[r2SCAN+U] CrInTeO6 in P-31c: mean atomic volume = 11.4 A^3/atom
[HSE06 hybrid DFT] Au10VNb in C2/m (remark: not the ground state): D(E) averaged from about 0.4 eV below to about 0.4 eV above EF = 0.323 states/eV per atom, spin polarization near EF = -10.09 %, largest atomic spin magnetic moment = 2.679 μB
[DFT (PBEsol)] gamma titanium monoaluminide, +1.2% shear strain between [001] and [110] (remark: without LO-TO splitting): highest Γ-point phonon frequency = 312 cm⁻¹
[AFQMC on cohesion (with the RPA's size correction)] Ba2PCl in R-3m: AFQMC cohesive energy = 4.09 eV per atom, correlation fraction of the cohesive energy (E_coh^corr/E_coh) = 32 %
[PET-OMAD-S+D3(BJ) (machine-learned potential)] AlBaNaH6 in F-43m: isotropic shear modulus μ (Hill approximation) = 22.37 GPa, Hill Young's modulus EH = 55.88 GPa, elastic stiffness coefficient c11 = 63.85 GPa, elastic stiffness coefficient c12 = 23.72 GPa, elastic stiffness coefficient c44 = 24.05 GPa, polycrystalline Poisson's ratio ν (Hill average) = 0.249
[DFT (PBEsol)] NbLu3O7 in Cmcm: vt (polycrystal) = 3.163 km/s, Debye temperature ΘD from the average sound velocity = 453.3 K
[r2SCAN+rVV10] BiYCaSe4 in P2/m: me* along b = 0.30 m_e, conduction-band effective mass along the [101] axis = 0.34 m_e, conduction-band effective mass along the [10−1] axis = 12 m_e
[BEEF-vdW] D022 tantalum trialuminide, +1% biaxial strain in the (001) plane: mean atomic volume = 16.2 A^3/atom; vs expt.: unstrained TaAl3 (I4/mmm): volume = 15.75 Å³/atom (293 K, diffraction)
[HISS] CsIF6 in R-3, +2% biaxial strain in the (10-10) plane: computed lowest direct bandgap = 5.800 eV
[r2SCAN meta-GGA] AlGa2Zn6 in P-1 (remark: metallic, and in good metals electrons carry most of the heat): bulk-to-shear modulus ratio = 3.82, longitudinal elastic wave velocity (vl) = 3.97 km/s, shear sound velocity = 1.75 km/s, average elastic wave velocity vm = 1.98 km/s, θD = 237 K, glass limit of κ_lat = 0.68 W/(m K)
[r2SCAN+U] Li3Ni2Co2O8 in P-1: magnetization = 0.088 T
[r2SCAN with HSE06 band edges] Zn2AlO2N in Cmc21, Li on Zn's site (remark: further charges may be stable): unpaired-spin count for q = 0 = 1, unpaired-spin count for q = -1 = 0.00
[r2SCAN meta-GGA] Ga2Pt2O7 in P2/m: compression modulus = 197 GPa
[r2SCAN meta-GGA] MnLaSi in P4/nmm: site magnetic moment (max.) = 3.65 μB, lowest energy among non-FM spin configurations, referenced to FM = -146 meV per magnetic atom; vs expt.: ordered moment = 3.27 μB (powder, for Mn, 1.4 K, neutron diffraction)
[r2SCAN+rVV10 with HSE06 band edges] AgCsO in I4/mmm, point defect Sr_Ag: (+/0) thermodynamic transition level above the valence band edge = 2.21 eV, donor ionization energy (+/0) = 0.53 eV
[HSE06 hybrid DFT] SnGe3Te4(010) surface in Pmn2_1, Ge-terminated, with SnTe4 beneath, from the bulk band edges: conduction band minimum below the vacuum level = 3.55 eV
[r2SCAN+rVV10 with HSE06 band edges] film of LaYO3 (001) on CsICl2 (01-12): valence band discontinuity ΔEv (positive if higher in the film) = -0.14 eV, conduction band discontinuity ΔEc (positive if higher in the film) = 3.01 eV
[r2SCAN meta-GGA] IrPdB in Fdd2: unscreened Drude plasma energy = 3.34 eV, lowest unscreened intraband plasma energy over electric-field directions = 2.73 eV, plasmonic quality factor −ε1/ε2 at 633 nm = 0.03, solar-weighted absorptance of an optically thick sample = 42 %, luminous transmittance T_lum for a 10 nm thin film = 26 %, width of the energy range where the principal components of Re ε differ in sign = 0.00 eV
[r2SCAN meta-GGA] Pb2RhRuBa2 in P-4m2: D(E) averaged from about 0.2 eV below to about 0.2 eV above EF = 0.707 states/eV per atom, isotropic shear modulus μ (Hill approximation) = 19.22 GPa, Hill Young's modulus EH = 49.03 GPa, elastic stiffness coefficient c11 = 88.96 GPa, elastic stiffness coefficient c12 = 35.98 GPa, elastic stiffness coefficient c13 = 19.02 GPa
[r2SCAN meta-GGA] AuCu3La2 in Fmmm: average QTAIM charge of La = 1.51 e, average QTAIM charge of Cu = -0.59 e, average QTAIM charge of Au = -1.25 e
[r2SCAN meta-GGA] RuBiTe in P2_1/c, Mössbauer signal from 99Ru nuclei: isomer shift at Ru nuclei with respect to a metallic Ru absorber = -0.60 mm/s, Mössbauer quadrupole coupling of ruthenium = -0.41 mm/s, Ru-site Vzz = -5.30 ×10²¹ V/m², electric field gradient asymmetry η at the ruthenium nucleus = 0.23
[r2SCAN+rVV10] PbBrF (001) with a ScPdSb (100) overlayer: W_sep = 0.459 J/m2, minimum atom–atom distance between film and substrate = 2.72 Å, dipole-induced potential shift at the interface = -0.0923 eV
[HSE06 hybrid DFT] Ge3O4 in P21/c, -0.75% uniaxial strain along [001]: computed lowest direct bandgap = 3.485 eV
[r2SCAN meta-GGA] Ga4Pt3RhY2 in P-4m2: ε′(633 nm) = -2.9, ε2 at 633 nm = 15